Simulation summary

Formula	Symmetry	Functional	Result	experiment
Sc<sub>2</sub>MnTeO<sub>8</sub>	Cmmm	r²SCAN+U	formation energy -2.49 eV/atom	-
Bi(TeO3)F	P21/m	r²SCAN	gap slope with pressure -62.2 meV/GPa; theoretical gap slope with log volume 1.58 eV; theoretical least direct gap slope with log volume 2.68 eV; hydrostatic bulk modulus 25.4 GPa	-
Y3Al	P63/mmc	r²SCAN	electrons outside the atoms per formula unit 0.26	-
RbAgO	I4/mmm	r²SCAN	volume 24.4 Å³/atom	volume = 23.74 Å³/atom (diffraction)